crystal & symmetry & case & experiment & theory & remark & result \\
\hline
MgCdSiSe4 & #82 & - & - & DD-RSH-CAM with spin-orbit coupling & - & theoretical E_g 3.30 eV \\
Y4MgRh6Ge6 & #229 & - & - & DFT-PBEsol & - & PBEsol orientation-averaged coefficient of linear thermal expansion α at room temperature in the full quasiharmonic approximation 10.8 ppm/°C; fraction of the positive thermal expansion canceled by negative-Grüneisen modes at room temperature (PBEsol) 0.0 % \\
defect chalcopyrite HgAl2Se4 & - & - & a = 5.708, c = 10.74 Å (defect chalcopyrite, 298 K); HgAl2Se4 (spinel, Fd-3m): density 6.06 g/cm³ (metastable high-pressure phase, X-ray density) & DFT-PBEsol & - & density 5.339 g/cm^3; nearest-neighbor distance averaged over all atoms 2.444 Å; lattice constant a 5.737 Å; c 10.78 Å; ⟨d_NN⟩ (Se site, 3-fold coordination) 2.492 Å \\
TiMoGe & P3m1 & - & - & DFT-PBE & - & DOS within ~0.2 eV of E_F 0.719 states/eV per atom; average v_F 2.481 10⁵ m/s \\
Zr15O2 & #147 & - & - & PET-MAD, harmonic (on a structure that the potential relaxed and DFT didn't) & - & lowest Γ-point optical phonon frequency from a machine-learned potential (negative if imaginary) 42 cm^-1; ω_max(Γ) (MLIP, no LO-TO splitting) 385 cm^-1; lowest phonon frequency at cell-doubling wavevectors from a machine-learning potential (negative if imaginary) 16 cm^-1; MLIP minimum phonon frequency ω_min (negative if imaginary, otherwise 0) 0 cm^-1; highest phonon wavenumber calculated with a machine-learning force field 385 cm^-1; first moment of the normalised phonon DOS from a machine-learned potential 161 cm^-1 \\
Gd3Ni3IrGa2 & #12 & - & - & DFT-r2SCAN & the magnetic order is undecided & magnetic moment per atom 2.40 μB/atom \\
ScBeCH & #187 & - & - & r²SCAN+rVV10 & - & magnetic moment per atom 0.00 μB/atom \\
Sr2H2(BH4)I & #160 & - & - & DFT-r2SCAN & - & theoretical E_g 3.06 eV \\
Be2GeO4 & #122 & - & Be2GeO4 (R-3): density 3.868 g/cm³ & DFT-HSE06 & - & theoretical smallest valence-to-conduction band separation at the same k-point 6.05 eV; density 4.25 g/cm^3; E_compound − E_competing phases 74 meV/atom \\
Th3RuPt2Al3 & #189 & - & - & PBEsol, quasi-harmonic to first order & - & orientationally averaged linear TEC α at room temperature (GGA-PBEsol) 9.4 ppm/°C; mean linear CTE (300–1000 K, PBEsol) 9.9 ppm/°C; thermodynamic Gruneisen parameter γ_th from PBEsol at room temperature 1.80; (∂P/∂T)_V at room temperature from PBEsol 3.52 MPa/K \\
NbTe2 & #10 & - & - & r²SCAN+rVV10 & - & magnetic moment per atom 0.00 μB/atom \\
NbOS & - & 2D sheet, bilayer, 180° twist, O on top of S & - & optB86b-vdW & - & DOS within ~0.2 eV of E_F 1.196 states/eV per atom \\
RbAu5 & #191 & - & volume 21.30 Å³/atom (diffraction) & DFT (LDA) & - & atomic volume 21.0 Å³ per atom \\
Ge3S4F4 & #81 & - & - & r²SCAN+rVV10 & - & exfoliation energy per unit area 17.9 meV Å⁻² \\
hcp Mg & #194 & - & - & DFT-PBE & doubtful & DOS within ~0.4 eV of E_F 0.376 states/eV per atom \\
Rb2Hg3Te4 & P42/mcm & - & - & DFT-HSE06 & - & theoretical E_g 0.91 eV \\
chalcopyrite BeCN2 & - & - & - & DFT-r2SCAN & - & TDDFT absorption depth at 30.4 nm 21.1 nm; TDDFT absorption depth at 58.4 nm 4.7 nm; R(30.4 nm) from TDDFT 3.35 %; R(58.4 nm) from TDDFT 32.9 % \\
GdMg5 & F-43m & - & - & DFT-r2SCAN & - & density 3.10 g/cm^3; cohesive energy 2.10 eV per atom; DOS(E_F) 0.49 per eV per atom \\
Ru3Ni & P-6m2 & - & - & DFT-PBEsol & - & lattice constant a 2.665 Å; c 8.287 Å; density 11.79 g/cm^3; nearest-neighbor distance averaged over all atoms 2.572 Å \\
Ca2MgGaN3 & #8 & - & - & DFT-r2SCAN & - & atomic volume 14.2 Å³ per atom \\
Be3Ga2B2S9 & P1 & compare: mixture & - & BEEF-vdW against the same mixture & - & formation energy from competing phases (BEEF-vdW) 50 meV/atom \\
(111) Ac2MgSiAs surface & #129 & - & - & DFT-r2SCAN & - & vacuum work function 3.13 eV \\
Li4(BH4)(NH2)3 & I213 & - & - & r²SCAN, of the electrons alone, at long wavelengths & - & optical index n 1.592; refractive index anisotropy (Δn) 0.000 \\
rock-salt ScSb & Fm-3m & - & - & PET-OMat-S (machine-learned potential) & - & speed of sound (longitudinal, polycrystalline) 4.430 km s⁻¹; polycrystalline shear wave velocity 2.422 km s⁻¹; Debye temperature from elastic constants 272.9 K \\